According to the RPA on a second structure type (on r²SCAN's orbitals), ZnBeO2 (I-42d) has a ΔE_RPA (α-NaFeO2 type − this phase) of 392 meV per atom and a magnitude of the RPA total-energy difference relative to the α-NaFeO2-type phase of 392 meV per atom.

According to DFT (PBEsol), a slab cut parallel to the (001) plane of Cu3Sn (about 10 Å thick) has a DOS within ~0.2 eV of EF of 0.383 states/eV per atom.

At the r²SCAN+rVV10 level, TlBi2Cl7 (P-1) shows an effective mass of electrons of 1.40 m_0.

At the r2SCAN meta-GGA level, BaSr5Zn4 (P4/mmm) shows a product of resistivity and electron mean free path along the least favourable axis of 48.4 ×10⁻¹⁶ Ω m² and a current spin polarization of 6 %.

According to r²SCAN+D3(BJ), a Cl dopant on an O site (site 2 of 3) in NaLi2AsO4 (Pmn21) (1 in 16) has a calculated width of the largest electronic gap close to EF of 2.407 eV and a calculated energy gap between occupied and unoccupied states of 1.075 eV.

According to r²SCAN + spin-orbit coupling, free holes in CaTiS3 (Pnma) (remark: The undoped crystal's own electrons and holes change the coefficient by 10 μV/K or more up to 10¹⁸ per cm³ at 600 K and up to 10¹⁹ at 900 K, and the second set's often at heavier doping and lower temperature too. Those values, of which some even have their sign reversed, hang on the gap, and on giving electrons and holes the same relaxation time. r2SCAN usually makes a gap too narrow. HSE06 gives these bands a gap of 1.00 eV) has a maximum power factor divided by relaxation time at 300 K with a Seebeck coefficient magnitude of at least 100 μV/K of 4.3 ×10¹⁰ W/(m K² s) and a maximum power factor divided by relaxation time at 600 K with a Seebeck coefficient magnitude of at least 100 μV/K of 22 ×10¹⁰ W/(m K² s).

According to HSE06 + spin-orbit coupling, electron carriers in AlB2-type HfB2 (P6/mmm) has a thermoelectric power at 300 K and a carrier density of 1e+18 cm⁻³ of -10 μV/K, a thermoelectric power at 300 K and a carrier density of 1e+19 cm⁻³ of -10 μV/K, a thermoelectric power at 300 K and a carrier density of 1e+20 cm⁻³ of -10 μV/K and a thermoelectric power at 300 K and a carrier density of 1e+21 cm⁻³ of -8 μV/K.

According to GFN1-xTB (tight binding), 3R-MoSSe (at 6 GPa) (remark: doubtful: it relaxed to a cell whose proportions differ from the given one's by over 8%; without LO-TO splitting) has a highest-frequency Γ mode without LO–TO splitting of 376 cm⁻¹. In the lab, MoSSe (P3m1) shows a highest zone-centre phonon of 442 cm⁻¹ (film, 1 layer, 10 K, Raman).

At the r²SCAN+D3(BJ) level, C28H22O2S4 (P21/c) (at 0.5 GPa) shows a V/N of 10.1 Å3/atom. Experiment gives C28H22O2S4 (P21/c) at ambient pressure a volume of 10.96 Å³/atom (173 K, diffraction).

At the r²SCAN+rVV10 with HSE06 band edges level, ZnSnF6(11-20) [R-3] on a BaTiO3(100) [Amm2] substrate, coincidence cell 2 shows a valence band offset Ev(ZnSnF6) − Ev(BaTiO3) of -3.44 eV and a conduction band offset Ec(ZnSnF6) − Ec(BaTiO3) of -0.633 eV.

According to r2SCAN meta-GGA, Zr–Cu glass (50 at.% Zr and 50 at.% Cu) (remark: a learned potential made the glass) has a specific heat capacity in the harmonic approximation at 100 K of 0.225 J g⁻¹ K⁻¹, a specific heat capacity in the harmonic approximation at 150 K of 0.271 J g⁻¹ K⁻¹, a specific heat capacity in the harmonic approximation at 200 K of 0.292 J g⁻¹ K⁻¹, a specific heat capacity in the harmonic approximation at 250 K of 0.302 J g⁻¹ K⁻¹, a specific heat capacity in the harmonic approximation at 300 K of 0.308 J g⁻¹ K⁻¹ and a specific heat capacity in the harmonic approximation at 400 K of 0.314 J g⁻¹ K⁻¹.

At the r2SCAN meta-GGA level, RbK5Bi2 (P3m1) shows a r²SCAN bandgap excluding SOC of 0.42 eV.

According to HSE06 + spin-orbit coupling, free holes in Y4Te3Se2S2 (C2/m) has a thermoelectric power at 300 K and a carrier density of 1e+18 cm⁻³ of 650 μV/K, a thermoelectric power at 300 K and a carrier density of 1e+19 cm⁻³ of 452 μV/K, a thermoelectric power at 300 K and a carrier density of 1e+20 cm⁻³ of 260 μV/K and a thermoelectric power at 300 K and a carrier density of 1e+21 cm⁻³ of 93 μV/K.

At the r2SCAN meta-GGA level, F migration by the interstitial mechanism in ZrO2 (P21/c) (monoclinic, charge -1) (remark: The lowest form's or the saddle's largest moves, in the smaller cell and then in HSE06, add up to over 0.8 Å, so HSE06's value is less sure) shows an E_mig within the (1 0 0) plane of 1.44 eV and a 3D migration energy Em (upper bound) of 2.29 eV.

At the r2SCAN meta-GGA level, Zn2In3Ga4 (P-1) shows a bare intraband plasma frequency ħω_p of 7.50 eV, a minimum Drude plasma frequency over polarization directions of 6.22 eV, a lowest plasmon excitation energy of 12.09 eV, a localised surface plasmon Q factor (−ε1/ε2) for 633 nm light of 0.72, a solar-weighted absorptance of an optically thick sample of 20 % and a luminous transmittance of a 10 nm thick film of 10 %.

According to PBEsol+DMFT at 600 K with a fixed double counting, paramagnetic, BaFe2P4 (I4/mmm) (double counting: fixed, bands: pbesol, kelvin: 600) has a DMFT bandgap Eg in the PM phase of 0.0 eV, a DMFT mass renormalization of 1.35, a Sommerfeld coefficient γ per formula unit from DMFT of 13.8 mJ/(mol K²), a largest screened local moment along one axis from paramagnetic DMFT of 0.32 μB and a largest instantaneous local magnetic moment along one axis from DMFT of 1.72 μB.